{"compound": "monoclinic S1 Se1 Si1", "space_group": "P21/c, no. 14", "system": "absolute temperature 600 K", "method": "r²SCAN+rVV10", "median mean free path of heat-carrying phonons [nm]": 8.8, "median v_g (heat carriers) [km s⁻¹]": 1.9, "median relaxation time of heat-carrying phonons [ps]": 4.6}
{"compound": "tetragonal Ba1 In6 Pd1", "space_group": "P4/mmm, no. 123", "method": "isotropic Eliashberg theory in r²SCAN", "isotropic Eliashberg T_c [K]": 0.0}
{"compound": "CeFeGe3", "space_group": "I4mm", "method": "r2SCAN meta-GGA", "resistivity–mean free path product along the worst axis [×10⁻¹⁶ Ω m²]": 31.3, "current spin polarization [%]": 63}
{"compound": "Mg3N2", "space_group": "Ia-3", "system": "Mg vacancy, in the growth that favours it most", "method": "r²SCAN with HSE06 band edges", "energy of formation for net charge +4 with the electron chemical potential at the VBM [eV]": 2.90, "energy of formation for net charge +3 with the electron chemical potential at the VBM [eV]": 3.14, "energy of formation for net charge +2 with the electron chemical potential at the VBM [eV]": 3.94, "energy of formation for net charge 0 with the electron chemical potential at the VBM [eV]": 4.63, "energy of formation for net charge -1 with the electron chemical potential at the VBM [eV]": 5.78, "energy of formation for net charge -2 with the electron chemical potential at the VBM [eV]": 7.44}
{"compound": "FeNbO4", "space_group": "C2/m", "method": "r²SCAN+U", "incompressibility [GPa]": 177}
{"compound": "orthorhombic sodium selenate", "space_group": "Fddd, no. 70", "system": "electrons in the conduction band", "method": "HSE06 + spin-orbit coupling", "Seebeck coefficient (1e+18 cm⁻³ doping, 900 K) [μV K⁻¹]": -551, "Seebeck coefficient (1e+19 cm⁻³ doping, 900 K) [μV K⁻¹]": -354, "Seebeck coefficient (1e+20 cm⁻³ doping, 900 K) [μV K⁻¹]": -169}
{"compound": "trigonal Ac2 Cl2 Sn1", "space_group": "P-3m1, no. 164", "system": "119Sn nuclear gamma resonance (NGR) spectrum", "method": "r²SCAN+rVV10", "Sn isomer shift relative to CaSnO3 or SnO2 [mm/s]": 1.83, "electric quadrupole splitting at the tin nucleus [mm/s]": 0.00, "main component V_zz of the EFG tensor at Sn [×10²¹ V/m²]": -0.038, "asymmetry parameter of the electric field gradient at Sn": 0.00}
{"compound": "WS2", "space_group": "P31m", "method": "r²SCAN+rVV10", "ΔH_f [eV atom⁻¹]": -0.71, "experiment": "WS2 (hexagonal, P63/mmc): formation enthalpy = -0.8962 eV/atom (298 K)"}
{"compound": "monoclinic sodium hydrosulfide", "space_group": "P21/m, no. 11", "method": "HSE06 hybrid DFT", "theoretical density [g/cm^3]": 1.792, "mean nearest-neighbor separation [Å]": 1.779, "a [Å]": 3.933, "b [Å]": 4.488, "lattice parameter c [Å]": 5.973, "β (conventional cell) [deg]": 99.80, "experiment": "a = 3.916, b = 4.454, c = 5.938 Å (4 K, neutron powder diffraction, on the paper's own axes); NaHS (R-3m): density = 1.79 g/cm³ (given as specific gravity)"}
{"compound": "monoclinic Ag3 Ba6 N1", "space_group": "P21/c, no. 14", "method": "r2SCAN meta-GGA", "magnetization M [μB/atom]": 0.04}
{"compound": "monoclinic Pb4 S2 Se3 Sn2 Te1", "space_group": "C2, no. 5", "method": "HSE12", "cell volume per atom [A^3/atom]": 28.9}
{"compound": "tetragonal Cr1 Fe4 Ta5", "space_group": "P4/mmm, no. 123", "method": "r2SCAN meta-GGA", "magnitude of the Cr spin magnetic moment with spin-orbit coupling [μB]": 0.68, "total spin moment M_spin with spin–orbit coupling (SOC) [μB per formula unit]": 3.18}
{"compound": "NaBiIn4S8", "space_group": "R3m", "method": "r²SCAN+rVV10", "main component V_zz of the EFG tensor at Na [×10²¹ V/m²]": -0.42, "asymmetry parameter of the electric field gradient at Na": 0.00, "Na NQCC (absolute value) [MHz]": 1.06, "maximum sodium nuclear quadrupole resonance (NQR) frequency [MHz]": 0.528, "main component V_zz of the EFG tensor at Bi [×10²¹ V/m²]": -9.91, "asymmetry parameter of the electric field gradient at Bi": 0.00}
{"compound": "trigonal sulfur", "space_group": "P3221, no. 154", "system": "p-type transport", "method": "r²SCAN + spin-orbit coupling", "max. power factor/τ (T = 300 K) [×10¹⁰ W/(m K² s)]": 14, "max. power factor/τ (T = 600 K) [×10¹⁰ W/(m K² s)]": 24, "max. power factor/τ (T = 900 K) [×10¹⁰ W/(m K² s)]": 29}
{"compound": "cubic As6 Pd20 Pm3", "space_group": "Fm-3m, no. 225", "method": "a learned potential, at 300 K with vibrations, on a structure that the potential relaxed and DFT didn't", "volume at 300 K from a machine-learned potential including vibrational effects [A^3/atom]": 16.65}
{"compound": "monoclinic Mn2 O5 V1", "space_group": "C2/c, no. 15", "system": "absolute temperature 600 K", "method": "r²SCAN+U", "a-axis phonon thermal conductivity κ_ph [W/m-K]": 2.9, "κ_L,b [W/m-K]": 2.0, "lattice thermal conductivity along the c axis [W/m-K]": 2.1}
{"compound": "orthorhombic As2 La4 O3 S6", "space_group": "Iba2, no. 45", "method": "r2SCAN meta-GGA", "a-axis electron effective mass [mₑ]": 0.72, "electron effective mass along the c axis [mₑ]": 0.79, "electron effective mass along [010] [mₑ]": 2.3}
{"compound": "trigonal O6 Sn1 Sr1 Te1", "space_group": "P312, no. 149", "method": "GGA-PBEsol", "electron effective mass [mₑ]": 0.42}
{"compound": "spinel-type potassium tetracyanocadmate", "method": "revTPSS", "polycrystalline shear modulus G [GPa]": 3.44, "tensile modulus (isotropic) [GPa]": 9.51, "Poisson's ratio of a randomly oriented polycrystal": 0.383, "elastic stiffness coefficient c11 [GPa]": 19.1, "elastic stiffness coefficient c12 [GPa]": 10.8, "elastic stiffness coefficient c13 [GPa]": 10.8}
{"compound": "monoclinic As3 Ir4 Sb1 Te4", "space_group": "Cm, no. 8", "method": "MACE-MPA-0 (machine-learned potential)", "ΔH_f [eV atom⁻¹]": -0.42}
{"compound": "cubic ordered InAs0.75P0.25", "space_group": "P-43m, no. 215", "system": "absolute temperature 600 K", "method": "r²SCAN+rVV10", "phonon thermal conductivity (κ_ph) [W/m-K]": 11, "isotopically pure κ_ph [W/m-K]": 11, "κ_L at 100 nm grain size [W/m-K]": 4.2, "phonon thermal diffusivity D_ph [mm²/s]": 7.2, "isochoric volumetric heat capacity [MJ/(m³ K)]": 1.49, "anharmonic phonon linewidth as a percentage of phonon frequency (weighted by heat capacity)": 2.2}
{"compound": "tetragonal cadmium mercury thiocyanate", "space_group": "I-4, no. 82", "method": "r2SCAN meta-GGA", "electron effective mass [mₑ]": 2.10}
{"compound": "monoclinic S1 Se2 Sn4 Te1", "space_group": "P2/m, no. 10", "system": "electrons in the conduction band", "method": "HSE06 + spin-orbit coupling", "Seebeck coefficient (1e+18 cm⁻³ doping, 900 K) [μV K⁻¹]": -1, "Seebeck coefficient (1e+19 cm⁻³ doping, 900 K) [μV K⁻¹]": -10, "Seebeck coefficient (1e+20 cm⁻³ doping, 900 K) [μV K⁻¹]": -65, "Seebeck coefficient (1e+21 cm⁻³ doping, 900 K) [μV K⁻¹]": -79}
{"compound": "monoclinic Fr4 O4 Rh1", "space_group": "C2/m, no. 12", "method": "r²SCAN+rVV10", "electron effective mass along [010] [mₑ]": 1.9, "effective mass of electrons at an angle of 5° to the crystallographic c axis [mₑ]": 9.0}